{"formula": "hexagonal W2Mo3N5", "sg": "P-6m2", "xc": "DFT (LDA)", "remark": "doubtful: it includes the strain energy of another functional's geometry", "formation energy [eV per atom]": -0.9}
{"formula": "monoclinic Na2MgGeO4", "sg": "Pc", "xc": "DFT-r2SCAN", "formation energy [eV per atom]": -2.2}
{"formula": "B33 HfPt", "sg": "Cmcm", "xc": "HSE06+D3", "formation energy [eV per atom]": -1.2, "lab value": "formation enthalpy = -226 kJ/mol (experimental value quoted from Gachon et al.)"}
{"formula": "cubic Ti2RhAl", "sg": "F-43m", "xc": "DFT-r2SCAN", "formation energy [eV per atom]": -0.7}
{"formula": "hexagonal ScZnSi", "sg": "P6_3/mmc", "xc": "DFT-r2SCAN", "formation energy [eV per atom]": -0.6}
{"formula": "trigonal CaSrSc4O8", "sg": "P-31m", "xc": "SCAN+rVV10", "formation energy [eV per atom]": -3.4}
{"formula": "rhombohedral Fe3NiPbSb12", "sg": "R-3", "case": "spin-paired calculation", "xc": "DFT-r2SCAN", "formation energy [eV per atom]": 0.0}
{"formula": "tetragonal Li2ClI", "sg": "I-42d", "xc": "DFT-r2SCAN", "formation energy [eV per atom]": -1.8}